Reported measurements

| formula | unit cell volume [Å³], experimental |
|---|---|
| CrSb (P63/mmc, 4 atoms per cell, single crystal, 250 K, single-crystal X-ray diffraction) | 80.04 |
| ThSe (Fm-3m, Z = 4, X-ray diffraction) | 204.3 |
| InI3O9 (P63, Z = 2, 293 K, diffraction) | 415.1 |
| ZnSb2O4 (P42/mbc, 28 atoms per cell, diffraction) | 427.9 |
| K2Ge4O9 (P-3c1, Z = 6, 295 K, diffraction) | 1191 |
| Ta3B2 (tetragonal, U3Si2 type, P4/mbm, 10 atoms per cell) | 125.7 |
| TiPt8 (I4/mmm, Z = 2, diffraction) | 269.2 |
| YPtBi (F-43m, 12 atoms per cell, single crystal, 250 K, single-crystal X-ray diffraction) | 294.4 |